Simulation summary

Crystal & Symmetry & Functional & Cell volume per atom [A^3/atom] & measured \\
\hline
ScMn$_{6}$Ge$_{6}$ & P6/mmm & r2SCAN & 14.2 & volume 14.33 Å³/atom (diffraction) \\
Na$_{2}$BaCrO$_{4}$ & I$\bar{4}$2m & r2SCAN+U & 14.8 & - \\
ZnHfO3 & R3c & r2SCAN & 11.5 & - \\
Al$_{2}$HfZn$_{3}$ & P4/mmm & MS1 & 15.9 & - \\
NaBaSeF & P4/nmm & N12 & 23.9 & - \\
Ti$_{2}$V$_{3}$P$_{5}$ & Cmcm & r2SCAN+rVV10 & 14.8 & - \\
Fe3Pd & Fm-3m & r2SCAN & 12.9 & Fe3Pd (Pm-3m): volume 13.91 Å³/atom (diffraction) \\
W2Al & P-3m1 & r2SCAN & 15.5 & - \\
W3Si2Ge4 & C2 & SevenNet-0 (machine-learned potential) & 14.8 & - \\
ZnZrO$_{3}$ & R$\bar{3}$c & r2SCAN+rVV10 & 11.9 & - \\
RuAl$_{5}$ & Pmmm & mBEEF & 14.8 & - \\
In9GaSn2 & Pmmm & PBEsol & 25.1 & - \\
YBi(AsO$_{4}$)$_{2}$ & I$\bar{4}$m2 & r2SCAN & 13.7 & - \\
Ti$_{4}$Mn$_{3}$Ru & Pmmm & PET-OMat-S (machine-learned potential) & 13.7 & - \\
Na4AlNH4 & P4/mmm & r2SCAN+rVV10 & 14.3 & - \\
Nb$_{2}$CuCS$_{2}$ & P3m1 & PET-OMat-S (machine-learned potential) & 14.9 & - \\